DFT results

r2SCAN+D3(BJ) run on Zr3SSe3Te2 (P3m1, no. 156) finished: cell parameter a = 3.823 Å, lattice parameter c = 19.05 Å, ρ_calc = 5.493 g/cm^3, avg. NN distance rNN = 2.707 Å
r2SCAN meta-GGA run on Mg3Rb2SiAs4 (C222, no. 21) finished: cell parameter a = 6.092 Å, b lattice parameter = 14.64 Å, lattice parameter c = 6.088 Å, ρ_calc = 3.495 g/cm^3, avg. NN distance rNN = 2.743 Å, average bond length from Rb to its 20 closest atoms = 4.064 Å
DFT (PBEsol) run on MoHfC (Fmmm, no. 69) finished: cell parameter a = 5.056 Å, b lattice parameter = 7.709 Å, lattice parameter c = 7.829 Å, ρ_calc = 12.47 g/cm^3, avg. NN distance rNN = 2.382 Å
r2SCAN meta-GGA run on AlPd6Hf (P4/mmm, no. 123) finished: cell parameter a = 3.944 Å, lattice parameter c = 7.794 Å
r2SCAN meta-GGA run on CuPdTe4 (P2/m, no. 10), P substitutional on Te (next to 1 Cu and 2 Pd), 1 of 32 replaced finished: cell parameter a = 5.253 Å, b lattice parameter = 3.995 Å, lattice parameter c = 7.160 Å, average distance from the dopant site to its 3 nearest neighbors = 2.490 Å, relative variation of the volume per atom = -0.461 %
r2SCAN meta-GGA run on MoO3 (molybdic oxide) (P63, no. 173) finished: cell parameter a = 4.936 Å, lattice parameter c = 4.629 Å, ρ_calc = 4.894 g/cm^3, avg. NN distance rNN = 1.758 Å [expt.: MoO3 (Pnma): density = 4.69 g/cm³ (298 K)]
r2SCAN+D3(BJ) run on Bi3S3O2 (I4/mmm, no. 139) finished: cell parameter a = 3.933 Å, lattice parameter c = 42.43 Å, ρ_calc = 7.642 g/cm^3, avg. NN distance rNN = 2.401 Å, minimum first-shell distance around Bi = 2.335 Å, maximum distance from Bi to its first-shell neighbors = 2.806 Å [expt.: a = 3.967, c = 41.285 Å (diffraction)]
r2SCAN meta-GGA run on Ti2CaO4 (Cmcm, no. 63), -0.5% isotropic strain within the (001) plane finished: cell parameter a = 3.065 Å, b lattice parameter = 9.678 Å, lattice parameter c = 10.09 Å, ρ_calc = 4.433 g/cm^3, avg. NN distance rNN = 2.047 Å, minimum first-shell distance around Ti = 1.967 Å [expt.: Ti2CaO4 (orthorhombic Ti2CaO4 type (Bbmm), Cmcm): a = 9.718, b = 9.96, c = 3.14 Å (Bbmm setting, single crystal X-ray diffraction, on the paper's own axes)]
BLYP run on CoSc2 (I4/mcm, no. 140) finished: cell parameter a = 6.321 Å, lattice parameter c = 5.744 Å [expt.: a = 6.375, c = 5.616 Å (CuAl2 type)]
revPBE run on Au3Tm (Pmmn, no. 59) finished: cell parameter a = 5.038 Å, b lattice parameter = 6.185 Å, lattice parameter c = 5.163 Å [expt.: a = 5.068, b = 6.03, c = 4.93 Å (diffraction, on the paper's own axes)]
HSE06 hybrid DFT run on VCu2NaS4 (P-42m, no. 111) finished: cell parameter a = 5.441 Å, lattice parameter c = 6.864 Å, ρ_calc = 2.691 g/cm^3, avg. NN distance rNN = 2.281 Å, minimum first-shell distance around S = 2.168 Å, maximum distance from S to its first-shell neighbors = 2.305 Å
r2SCAN meta-GGA run on MoRh3Al2 (P4/mmm), +0.75% uniaxial strain along [001] finished: cell parameter a = 2.861 Å, lattice parameter c = 10.01 Å, ρ_calc = 9.290 g/cm^3, avg. NN distance rNN = 2.590 Å, minimum first-shell distance around Mo = 2.760 Å, maximum distance from Mo to its first-shell neighbors = 2.861 Å
r2SCAN meta-GGA run on PbFeBa2O6 (Fm-3m, no. 225), external pressure of 6 GPa (remark: not the ground state) finished: cell parameter a = 8.109 Å, ρ_calc = 7.894 g/cm^3, avg. NN distance rNN = 2.127 Å, minimum first-shell distance around Pb = 2.142 Å, maximum distance from Pb to its first-shell neighbors = 2.142 Å, volumetric change = -3.835 %
DFT (PBEsol) run on CoScCa3O6 (R-3c, no. 167), Ni substitutional on Co, 1 of 4 replaced finished: cell parameter a = 9.094 Å, lattice parameter c = 10.45 Å, average distance from the dopant site to its 6 nearest neighbors = 1.958 Å, relative variation of the volume per atom = 0.399 %
r2SCAN meta-GGA run on SnRu3Sc2 (P-3m1, no. 164) finished: cell parameter a = 4.550 Å, lattice parameter c = 5.431 Å, ρ_calc = 8.727 g/cm^3, avg. NN distance rNN = 2.708 Å
HSE06 hybrid DFT run on CuKRb2Cs2Sb2 (R-3m, no. 166), -2% isotropic strain within the (10-10) plane finished: cell parameter a = 6.371 Å, lattice parameter c = 28.41 Å, ρ_calc = 3.983 g/cm^3, avg. NN distance rNN = 3.248 Å, minimum first-shell distance around K = 3.895 Å, maximum distance from K to its first-shell neighbors = 4.425 Å
r2SCAN meta-GGA run on Ni6VTiSc4 (C2/m, no. 12), external pressure of 5 GPa finished: cell parameter a = 8.345 Å, b lattice parameter = 6.043 Å, lattice parameter c = 7.085 Å, ρ_calc = 6.136 g/cm^3, avg. NN distance rNN = 2.467 Å, minimum first-shell distance around Ti = 2.418 Å
r2SCAN meta-GGA run on MgMnP (P4/nmm) finished: cell parameter a = 3.711 Å, lattice parameter c = 6.335 Å, ρ_calc = 4.196 g/cm^3, avg. NN distance rNN = 2.484 Å
r2SCAN meta-GGA run on cubic cuprous nitride, As substitutional on Cu, 4.17% As doping finished: cell parameter a = 3.813 Å, average distance from the dopant site to its 2 nearest neighbors = 2.112 Å, relative variation of the volume per atom = 1.995 %
vdW-DF-cx run on skutterudite rhodium triantimonide finished: cell parameter a = 9.275 Å [expt.: a = 9.22 Å (skutterudite, X-ray diffraction)]
r2SCAN meta-GGA run on Al3Ti4 (P6/mmm, no. 191), [11-20] axis strained uniaxially by +2% finished: cell parameter a = 5.166 Å, lattice parameter c = 4.908 Å, ρ_calc = 3.945 g/cm^3, avg. NN distance rNN = 2.574 Å, minimum first-shell distance around Ti = 2.262 Å, maximum distance from Ti to its first-shell neighbors = 3.225 Å
PBE0 run on zinc-blende cuprous iodide finished: cell parameter a = 6.090 Å [expt.: a = 6.043 Å (sphalerite, 298 K)]
r2SCAN+rVV10 run on CdI2-type titanium ditelluride, Ge substitutional on Ti, 11.1% Ge doping finished: cell parameter a = 3.837 Å, lattice parameter c = 6.498 Å, average distance from the dopant site to its 6 nearest neighbors = 2.830 Å, relative variation of the volume per atom = 1.308 %
r2SCAN meta-GGA run on FeCrTa2 (Fm-3m, no. 225), Ni substitutional on Fe, 1 of 8 replaced (remark: doubtful) finished: cell parameter a = 6.118 Å, average distance from the dopant site to its 8 nearest neighbors = 2.660 Å, relative variation of the volume per atom = 0.488 %